Calculated properties

GGA-PBE predicts that ordered Zr₀.₅Ti₀.₅WN₂ in I4̄m2, tetragonal (fixed ZrTiNb₂N₄ cell) has a density of states within about 0.2 eV of the Fermi energy of 0.580 states/eV per atom.

r²SCAN predicts that β-Zr in Im3̄m, cubic has a density of states within about 0.2 eV of the Fermi energy of 1.777 states/eV per atom, a ⟨vF⟩ of 4.098 10⁵ m/s and an energy difference ΔE with respect to the P6/mmm phase of 133.9 meV/atom.

r²SCAN+SOC gives WSiAs in P4/nmm, tetragonal a density of states within about 0.2 eV of the Fermi energy of 0.486 states/eV per atom.

GGA-PBEsol predicts that a (110) thin film of IrCoAl₂ (thickness ≈ 8 Å, Pt substituted for the outermost Al) has a density of states within about 0.2 eV of the Fermi energy of 1.215 states/eV per atom, a spin polarisation near the Fermi level of -37.11 % and a max. atomic spin moment ms of 1.225 Bohr magnetons.

Measurements on TaV2 (Fd-3m) find a shear modulus of 47.8 GPa (10 K, resonant ultrasound spectroscopy). Measurements on TaV2 (alloy, Im-3m) find a Young's modulus of 143.8 GPa (295 K, resonant ultrasound spectroscopy). GGA-PBEsol gives C15 TaV₂ a density of states within about 0.2 eV of the Fermi energy of 1.292 states/eV per atom, a Voigt–Reuss–Hill shear modulus of 40.57 GPa, a Young's modulus (Voigt–Reuss–Hill average) of 114.4 GPa, an elastic constant C11 of 278.1 GPa, an elastic constant C12 of 179.7 GPa and an elastic constant C44 of 35.65 GPa.

LDA predicts that LaIn₂ in P6₃/mmc, hexagonal (fixed SrIn₂ cell) has a density of states within about 0.2 eV of the Fermi energy of 0.627 states/eV per atom.

GGA-PBE gives ordered In₀.₅Al₀.₅P in R3̄m, rhombohedral (fixed InGaP₂ cell) a density of states within about 0.2 eV of the Fermi energy of 0.526 states/eV per atom and a ⟨vF⟩ of 5.534 10⁵ m/s.

GGA-PBE gives ordered W₀.₅Mo₀.₅N in Pmm2, orthorhombic a density of states within about 0.2 eV of the Fermi energy of 0.515 states/eV per atom and a ⟨vF⟩ of 5.528 10⁵ m/s.